Computed values

- hexagonal Ba3Sr4(BO3)3F5 (P6_3mc, #186): DFT (r2SCAN) mean atomic volume 15 A^3/atom [observed: volume 14.86 Å³/atom (293 K, diffraction)]
- Li2InAlTe4 (I-4): HSE06+D3 mean atomic volume 29 A^3/atom
- hexagonal CaAl2P2 (P6_3/mmc, #194): DFT (r2SCAN) mean atomic volume 21 A^3/atom
- rhombohedral Sr3Ag7Zn2 (R-3m, #166): DFT (r2SCAN) mean atomic volume 22 A^3/atom
- hexagonal Pb3Sn (P6_3/m, #176): r2SCAN+rVV10 mean atomic volume 30 A^3/atom
- orthorhombic La2Al (Pnma, #62): DFT (r2SCAN) mean atomic volume 31 A^3/atom
- hexagonal Co4PtNi (P-6m2, #187): DFT (PBEsol) mean atomic volume 11 A^3/atom
- BaY4Si3O13 (P63): DFT (r2SCAN) mean atomic volume 13 A^3/atom
- PdSnSe (P213): DFT (r2SCAN) mean atomic volume 21 A^3/atom
- orthorhombic CdZnInOF5 (Pca2_1, #29): r2SCAN+rVV10 mean atomic volume 12 A^3/atom
- InAlP2 (P-4m2), +2% biaxial strain in the (001) plane: GFN1-xTB (tight binding) mean atomic volume 24 A^3/atom
- orthorhombic ordered Cd0.25Zn0.75Te (Amm2, #38): Stillinger-Weber (force field) mean atomic volume 30 A^3/atom
- Ni2GeSe4 (Pnma): DFT (r2SCAN) mean atomic volume 20 A^3/atom
- SiC (P42/mnm), -0.8% biaxial strain in the (001) plane: WC mean atomic volume 11 A^3/atom [observed: unstrained SiC (R3m): volume 10.34 Å³/atom (diffraction)]
- Zn13VO14 (P3): DFT (r2SCAN) mean atomic volume 12 A^3/atom
- Sc2Cu (Pnma): DFT (r2SCAN) mean atomic volume 20 A^3/atom
- monoclinic HfZr2S4Se2 (Cm, #8): MACE-MPA-0+D3(BJ) (machine-learned potential) mean atomic volume 23 A^3/atom
- tetragonal selenious anhydride (P4_2/mbc, #135), -3.6% uniaxial strain along [100]: r2SCAN+D3(BJ) mean atomic volume 14 A^3/atom [observed: unstrained SeO2 (P42/mbc): volume 14.65 Å³/atom (173 K, diffraction)]
- monoclinic calcium amidoborane (C2, #5): r2SCAN+rVV10 mean atomic volume 8 A^3/atom
- orthorhombic IrAsTe (Pca2_1, #29): hybrid DFT (HSE06) mean atomic volume 20 A^3/atom
- tetragonal YRhTiO5 (P4/nmm, #129): DFT (r2SCAN) mean atomic volume 12 A^3/atom
- monoclinic Bi2Te2Se (C2/m, #12): r2SCAN+rVV10 mean atomic volume 33 A^3/atom
- monoclinic Ca3Pd7Sb4 (C2/m, #12): DFT (r2SCAN) mean atomic volume 21 A^3/atom
- orthorhombic Tl2CuHgCl5 (Cmc2_1, #36): r2SCAN+rVV10 mean atomic volume 26 A^3/atom
- monoclinic Cs2YThS4 (P2/m, #10): r2SCAN+rVV10 mean atomic volume 29 A^3/atom
- tetragonal Mg2CdZnO4 (I-42m, #121), +1.6% biaxial strain in the (001) plane: MACE-MPA-0+D3(BJ) (machine-learned potential) mean atomic volume 13 A^3/atom
- monoclinic Mg2NiIrO6 (P2_1/c, #14): r2SCAN+U mean atomic volume 10 A^3/atom
- tetragonal PtTi (P4/mmm, #123): DFT (PBEsol) mean atomic volume 15 A^3/atom [observed: PtTi (Pm-3m): volume 16.26 Å³/atom (diffraction)]
- cubic triiron aluminide (Fm-3m, #225): DFT (r2SCAN) mean atomic volume 12 A^3/atom
- Sr3Nb2CS4 (P2/m): DFT (r2SCAN) mean atomic volume 23 A^3/atom
- rhombohedral KZn4AsP2 (R-3m, #166): DFT (r2SCAN) mean atomic volume 21 A^3/atom
- hexagonal zinc telluride (P6_422, #181): r2SCAN+rVV10 mean atomic volume 25 A^3/atom [observed: ZnTe (F-43m): volume 28.08 Å³/atom (diffraction)]